| Compound | Symmetry | Case | Theory | Remark | Result | measured |
|---|---|---|---|---|---|---|
| tetragonal Pd3ScCa2 | P4/mmm, #123 | - | DFT-r2SCAN | - | reflectivity for light of wavelength 450 nm 44 %; reflectivity for light of wavelength 550 nm 57 %; reflectivity for light of wavelength 633 nm 70 %; reflectivity for light of wavelength 650 nm 71 % | - |
| orthorhombic ScBiO4 | Cmmm, #65 | O vacancy, Wyckoff position 4g (0.31, 0, 0), in equilibrium with the host's decomposition products | r²SCAN with HSE06 band edges | further charges may be stable | defect formation energy of the +2 charge state for E_F at the valence band edge -0.70 eV; defect formation energy of the +1 charge state for E_F at the valence band edge 0.50 eV; defect formation energy of the 0 charge state for E_F at the valence band edge 1.82 eV | - |
| α-TeO2 | - | - | DFT-r2SCAN | - | elastic stiffness C11 52.1 GPa; elastic stiffness C12 46.4 GPa; elastic stiffness C13 18.4 GPa; elastic stiffness C33 89.7 GPa; elastic stiffness C44 26.6 GPa; elastic stiffness C66 60.7 GPa | C11 56.12 GPa (tetragonal, single crystal, 298 K), C12 51.2 GPa (single crystal), C13 21.2 GPa, C33 105.8 GPa (tetragonal, single crystal, 298 K), C44 26.5 GPa (single crystal), C66 66 GPa (paratellurite, single crystal, constant electric field) |
| Bi4Nb2O11 | P-1 | electrons | r²SCAN + SOC | - | Seebeck coefficient S at T = 600 K and doping concentration 1e+18 cm⁻³ -684 uV/K; Seebeck coefficient S at T = 600 K and doping concentration 1e+19 cm⁻³ -485 uV/K; Seebeck coefficient S at T = 600 K and doping concentration 1e+20 cm⁻³ -287 uV/K; Seebeck coefficient S at T = 600 K and doping concentration 1e+21 cm⁻³ -87 uV/K | - |
| rhombohedral K2TiO6H6 | R-3, #148 | - | r²SCAN+rVV10 | - | exfoliation energy per unit area 16.2 meV/Å^2; exfoliation energy per atom 38 meV/atom; exfoliation energy without layer relaxation 28.2 meV/Å^2; exfoliation energy from a more stable stacking 26.7 meV/Å^2; ionisation energy I of the free-standing layer 5.81 eV | - |
| tetragonal InZn2Ti | P4/mmm, #123 | - | anisotropic Eliashberg theory in r²SCAN | - | anisotropic Eliashberg T_c (r2SCAN) 0.0 K | - |
| tetragonal CuBa2Te2F2 | P-4m2, #115 | - | r²SCAN+rVV10 | - | elastic stiffness C11 92.2 GPa; elastic stiffness C12 36.5 GPa; elastic stiffness C13 40.1 GPa; elastic stiffness C33 49.4 GPa; elastic stiffness C44 32.5 GPa; elastic stiffness C66 29.2 GPa | - |
| Ca2Ga2O5(010)/Nb2O5(100) | - | - | r²SCAN+rVV10 with HSE06 band edges | - | VBO (Ca2Ga2O5 relative to Nb2O5) 0.617 eV; CBO (Ca2Ga2O5 relative to Nb2O5) 0.515 eV | - |
| monoclinic CdSr2O2I2 | P21/c, #14 | - | r²SCAN+rVV10 | - | average net Bader charge per Sr atom 1.58 e; average net Bader charge per Cd atom 1.03 e; average net Bader charge per O atom -1.38 e; average net Bader charge per I atom -0.72 e | - |
| orthorhombic Pb3Si | Pmma, #51 | - | SevenNet-l3i5 (machine-learned potential) | doubtful: it relaxed to a cell whose proportions differ from the given one's by over 8% | volume 37.3 Å^3/atom | - |
| monoclinic Nb2CuS6 | C2/m, #12 | - | r²SCAN+rVV10 | - | Fermi-level DOS projected onto Cu 3d orbitals (per eV per Cu atom) 0.50; Fermi-level DOS projected onto Nb 4d orbitals (per eV per Nb atom) 0.47; Fermi-level DOS projected onto S 3p orbitals (per eV per S atom) 0.32 | - |
| tetragonal Am2PoO2 | I4/mmm, #139 | - | DFT-r2SCAN | - | abs(m_spin) on Am (SOC) 5.33 μ_B; abs(m_spin) on Po (SOC) 0.18 μ_B; net spin moment with SOC 11.82 μB per formula unit | - |
| monoclinic SnHgCu2Se2S2 | C2, #5 | conduction-band electrons | HSE06 + SOC | - | maximum PF/τ at 300 K 1.0 ×10¹⁰ W/(m K² s); maximum PF/τ at 600 K 3.0 ×10¹⁰ W/(m K² s); maximum PF/τ at 900 K 7.7 ×10¹⁰ W/(m K² s) | - |
| tetragonal GaNi9Ti2 | P4/mmm, #123 | - | DFT-r2SCAN | - | logarithmic derivative of the magnetic moment with respect to volume 2.06; modulus of hydrostatic compression 211 GPa | - |
| orthorhombic ZnCu2SiTeS3 | Pmn21, #31 | - | DFT-r2SCAN | - | LTC in the direction of easiest heat flow at 300 K from the phonon Boltzmann equation at the r2SCAN level 6.92 W/mK | - |
| orthorhombic Al2Nb3Hf3 | Pmmm, #47 | - | DFT-r2SCAN | - | Hf 5d electron count per atom (filled states) 3.0; occupied Hf 5d band centre relative to E_F -1.73 eV; Nb 4d electron count per atom (filled states) 4.3; occupied Nb 4d band centre relative to E_F -1.55 eV; Al 3p electron count per atom (filled states) 2.3; occupied Al 3p band centre relative to E_F -2.38 eV | - |
| hexagonal Ru6MgAs4 | P-6m2, #187 | - | DFT-r2SCAN | - | volume 15.0 Å^3/atom | - |
| monoclinic Ga2O3(100) with a TaN(11-20) (P-62m) overlayer | - | - | r²SCAN+rVV10 | - | smallest cross-interface atomic separation 1.93 Å | - |
| trigonal Ni12Sc2Si7 | P-3, #147 | - | DFT-r2SCAN | - | EFG V_zz (Sc) -1.82 ×10²¹ V/m²; electric field gradient asymmetry η at the scandium nucleus 0.00; size of the Sc NMR quadrupolar coupling C_Q 9.67 MHz; highest pure quadrupole resonance frequency of scandium 2.07 MHz | - |
| LuPt2Si2 | P4/nmm | - | DFT-r2SCAN | - | absorptive part of the interband relative permittivity at 0.5 eV 43; absorptive part of the interband relative permittivity at 0.75 eV 20; absorptive part of the interband relative permittivity at 1 eV 14; absorptive part of the interband relative permittivity at 1.25 eV 16; absorptive part of the interband relative permittivity at 1.5 eV 18; absorptive part of the interband relative permittivity at 2 eV 11 | - |
| PbCl2 | P21/m | +1% biaxial strain in the (100) plane | DFT-HSE06 | - | calculated energy gap 4.37 eV | unstrained PbCl2 (orthorhombic, Pnma): band gap 4.88 eV (298 K) |
| orthorhombic AlNaRb2As2 | Ibam, #72 | - | r²SCAN+rVV10 | - | volume 28.4 Å^3/atom | - |
| orthorhombic MgBa2S3 | Pnma, #62 | conduction-band electrons | r²SCAN + SOC | - | maximum PF/τ at 300 K 3.0 ×10¹⁰ W/(m K² s); maximum PF/τ at 600 K 8.1 ×10¹⁰ W/(m K² s); maximum PF/τ at 900 K 14 ×10¹⁰ W/(m K² s) | - |
| orthorhombic NiDyGe2 | Cmcm, #63 | - | DFT-r2SCAN | - | absorptive part of the interband relative permittivity at 0.5 eV 49; absorptive part of the interband relative permittivity at 0.75 eV 34; absorptive part of the interband relative permittivity at 1 eV 23; absorptive part of the interband relative permittivity at 1.25 eV 22; absorptive part of the interband relative permittivity at 1.5 eV 18; absorptive part of the interband relative permittivity at 2 eV 16 | - |